{"compound": "YBS₃", "space_group": "#12", "system": "+2.25% (001) biaxial strain", "method": "vdW-DF2", "ΔE vs. the undeformed cell [meV per atom]": 7.701, "mean in-plane stress (negative in compression) [GPa]": 2.745}
{"compound": "WCs₂O₄", "space_group": "#62", "method": "r²SCAN", "mean atomic volume [Å³ per atom]": 23}
{"compound": "AuRb₃Si₄", "space_group": "#59", "method": "r²SCAN", "centroid of the Rb-projected phonon DOS [cm-1]": 65, "centroid of the Au-projected phonon DOS [cm-1]": 76, "centroid of the Si-projected phonon DOS [cm-1]": 253}
{"compound": "Mn₂Si₃O₈", "space_group": "#81", "method": "r²SCAN+U", "shear modulus [GPa]": 31, "Young's modulus (Y) [GPa]": 79}
{"compound": "BaMn₂O₉P₂", "space_group": "#5", "method": "r²SCAN+U and HSE06", "centre of the most intense infrared absorption band [cm-1]": 998, "intensity of the strongest IR band [km/mol]": 1423, "IR intensity summed over all modes [km/mol]": 9154, "maximum polar LO phonon wavenumber [cm-1]": 1161}
{"compound": "ZrSeS", "space_group": "#156", "method": "r²SCAN + spin-orbit coupling", "remark": "The undoped crystal's own electrons and holes change the coefficient by 10 μV/K or more up to 10¹⁹ per cm³ at 900 K, and the second set's often at heavier doping and lower temperature too. Those values hang on the gap, and on giving electrons and holes the same relaxation time. r2SCAN usually makes a gap too narrow. HSE06 gives these bands a gap of 1.19 eV", "Sa (undoped, 600 K) [μV/K]": -86, "Sa (undoped, 900 K) [μV/K]": -96, "undoped c-axis Seebeck coefficient at 600 K [μV/K]": 478, "undoped c-axis Seebeck coefficient at 900 K [μV/K]": 403}
{"compound": "sphalerite ZnTe", "expt.": "band gap 2.26 eV", "method": "DD-RSH-CAM", "calculated bandgap energy [eV]": 2.4}
{"compound": "Hf₃Ge₂", "space_group": "#127", "system": "Ti substitutional on Ge (Ti_Ge), substituted fraction x = 1/12", "method": "r²SCAN+SOC", "density of states within about 0.4 eV of the Fermi energy [states/eV per atom]": 0.612}